{"compound": "V₂Te", "space_group": "P4/nmm, #129", "system": "on the lattice of Ta2Te", "method": "r²SCAN+D3(BJ)", "remark": "doubtful: a control may not isolate what it is meant to, or may not be quite as described", "lowest optical phonon at the zone centre (negative if imaginary) [cm⁻¹]": -66.54}
{"compound": "GaInRb₂S₄", "space_group": "P2/m, #10", "method": "SevenNet-l3i5 (machine-learned potential)", "lowest optical phonon at the zone centre (negative if imaginary) [cm⁻¹]": -50.23}
{"compound": "Sn₂Hf₃", "space_group": "P4/mbm, #127", "method": "SevenNet-l3i5 (machine-learned potential)", "lowest optical phonon at the zone centre (negative if imaginary) [cm⁻¹]": 39.21}
{"compound": "Pt₂Fe", "space_group": "Immm, #71", "method": "DFT (PBEsol)", "lowest optical phonon at the zone centre (negative if imaginary) [cm⁻¹]": 103.5}
{"compound": "ZnCdSeTe", "space_group": "I2₁2₁2₁, #24", "system": "at 8 GPa", "method": "hybrid DFT (HSE06)", "lowest optical phonon at the zone centre (negative if imaginary) [cm⁻¹]": 28.03}
{"compound": "Cu2CaSnSSe3", "space_group": "Cm", "method": "DFT (r2SCAN)", "lowest optical phonon at the zone centre (negative if imaginary) [cm⁻¹]": 44.13}
{"compound": "Al₂ZnGeN₄", "space_group": "I4̄2m, #121", "method": "DFT (PBEsol)", "lowest optical phonon at the zone centre (negative if imaginary) [cm⁻¹]": 187.7, "mean electronic relative permittivity": 5.301, "long-wavelength refractive index (mean over directions)": 2.302, "birefringence (extraordinary less ordinary index)": -0.005}
{"compound": "chalcopyrite MgSiP2", "space_group": "I-42d", "system": "+2.25% shear strain between [100] and [001]", "method": "DFT (r2SCAN)", "lowest optical phonon at the zone centre (negative if imaginary) [cm⁻¹]": 132.5, "mean electronic relative permittivity": 7.725, "long-wavelength refractive index (mean over directions)": 2.779, "experiment": "unstrained MgSiP2 (I-42d): electronic permittivity 7.423 (single crystal, in the basal plane, ellipsometry)"}
{"compound": "AuNi₃Fe₂", "space_group": "P4/mmm, #123", "method": "SevenNet-l3i5 (machine-learned potential)", "lowest optical phonon at the zone centre (negative if imaginary) [cm⁻¹]": 73.12}
{"compound": "SrAsH", "space_group": "P21/m", "system": "-1.6% biaxial strain in the (010) plane", "method": "PET-OMAD-S (machine-learned potential)", "lowest optical phonon at the zone centre (negative if imaginary) [cm⁻¹]": 57.65}
{"compound": "Zn₂Ba₂O₂SeTe", "space_group": "P3m1, #156", "method": "SevenNet-0 (machine-learned potential)", "lowest optical phonon at the zone centre (negative if imaginary) [cm⁻¹]": 40.20}
{"compound": "ZnCo₂Nb", "space_group": "Fm3̄m, #225", "system": "+2.4% biaxial strain in the (001) plane, other dimensions held", "method": "PET-OMat-S (machine-learned potential)", "lowest optical phonon at the zone centre (negative if imaginary) [cm⁻¹]": 177.3}
{"compound": "Ni₄PtMn", "space_group": "Cmmm, #65", "system": "+1.5% uniaxial strain along [100], other dimensions held", "method": "DFT (PBEsol)", "lowest optical phonon at the zone centre (negative if imaginary) [cm⁻¹]": 138.0}
{"compound": "Sn₂Zr", "space_group": "Cmcm, #63", "method": "hybrid DFT (HSE06)", "lowest optical phonon at the zone centre (negative if imaginary) [cm⁻¹]": 73.14}
{"compound": "VSe2", "space_group": "Pnma", "system": "on the lattice of HfSe2", "method": "DFT (PBEsol)", "lowest optical phonon at the zone centre (negative if imaginary) [cm⁻¹]": -32.09}
{"compound": "In₂AlYN₄", "space_group": "P4̄2m, #111", "method": "hybrid DFT (HSE06)", "lowest optical phonon at the zone centre (negative if imaginary) [cm⁻¹]": 127.5}
{"compound": "LaZrAu2Ge2", "space_group": "P-3m1", "method": "hybrid DFT (HSE06)", "lowest optical phonon at the zone centre (negative if imaginary) [cm⁻¹]": -33.76}
{"compound": "CdI2-type vanadium diiodide", "system": "-1.5% uniaxial strain along [1-100]", "method": "HSE06+D3", "lowest optical phonon at the zone centre (negative if imaginary) [cm⁻¹]": 87.81}
{"compound": "HfSc₂MgN₄", "space_group": "P2/m, #10", "system": "+1% uniaxial strain along [100]", "method": "DFT (r2SCAN)", "lowest optical phonon at the zone centre (negative if imaginary) [cm⁻¹]": 121.0}
{"compound": "Cd₄SSeTe₂", "space_group": "R3m, #160", "system": "+1% biaxial strain in the (0001) plane", "method": "DFT (PBEsol)", "lowest optical phonon at the zone centre (negative if imaginary) [cm⁻¹]": 23.97}
{"compound": "Al₃CoPt₂Ti₃", "space_group": "P6̄2m, #189", "method": "MACE-MPA-0 (machine-learned potential)", "lowest optical phonon at the zone centre (negative if imaginary) [cm⁻¹]": 75.54}
{"compound": "Ir₂NbZr₂", "space_group": "Immm, #71", "method": "DFT (PBEsol)", "lowest optical phonon at the zone centre (negative if imaginary) [cm⁻¹]": 56.11}
{"compound": "BaGeAs₂O₈", "space_group": "C2/m, #12", "system": "+1% biaxial strain in the (001) plane, other dimensions held", "method": "SevenNet-l3i5+D3(BJ) (machine-learned potential)", "lowest optical phonon at the zone centre (negative if imaginary) [cm⁻¹]": 56.60}
{"compound": "GaInTe₂", "space_group": "P3m1, #156", "method": "r²SCAN+D3(BJ)", "lowest optical phonon at the zone centre (negative if imaginary) [cm⁻¹]": 16.36}
{"compound": "Al₂Ga₂InN₅", "space_group": "R3m, #160", "method": "DFT (r2SCAN)", "lowest optical phonon at the zone centre (negative if imaginary) [cm⁻¹]": 70.65, "mean lattice thermal conductivity at 300 K [W/(m K)]": 78.24, "lattice thermal conductivity across the c axis at 300 K [W/(m K)]": 101.3, "mean lattice thermal conductivity at 300 K with a single isotope of each element [W/(m K)]": 84.06}
{"compound": "AlMg₂NaS₄", "space_group": "I4̄2m, #121", "method": "DFT (PBEsol)", "lowest optical phonon at the zone centre (negative if imaginary) [cm⁻¹]": 106.3, "mean electronic relative permittivity": 4.123, "mean lattice thermal conductivity at 300 K [W/(m K)]": 5.226, "lattice thermal conductivity across the c axis at 300 K [W/(m K)]": 5.387, "lattice thermal conductivity along the c axis at 300 K [W/(m K)]": 4.903, "mean lattice thermal conductivity at 300 K with a single isotope of each element [W/(m K)]": 5.264}
{"compound": "ZnRbCsTe", "space_group": "F4̄3m, #216", "method": "WC", "lowest optical phonon at the zone centre (negative if imaginary) [cm⁻¹]": 46.21}
{"compound": "TlCl₂Br", "space_group": "Cm, #8", "system": "at 1.5 GPa", "method": "r²SCAN+D3(BJ)", "lowest optical phonon at the zone centre (negative if imaginary) [cm⁻¹]": 35.63}
{"compound": "strontium molybdate (SrMoO₄)", "space_group": "P4/nbm, #125", "method": "DFT (PBEsol)", "lowest optical phonon at the zone centre (negative if imaginary) [cm⁻¹]": 72.59}
{"compound": "Zn₂Si", "space_group": "Fm3̄m, #225", "method": "HSE12s", "lowest optical phonon at the zone centre (negative if imaginary) [cm⁻¹]": 138.3}
{"compound": "SrBaLi₂P₂", "space_group": "P3̄m1, #164", "method": "SevenNet-l3i5 (machine-learned potential)", "lowest optical phonon at the zone centre (negative if imaginary) [cm⁻¹]": 70.50}
{"compound": "AlNaCs₂F₆", "space_group": "Fm3̄m, #225", "method": "DFT (r2SCAN)", "lowest optical phonon at the zone centre (negative if imaginary) [cm⁻¹]": 87.28, "mean electronic relative permittivity": 2.209, "long-wavelength refractive index (mean over directions)": 1.486, "birefringence (extraordinary less ordinary index)": 0.000}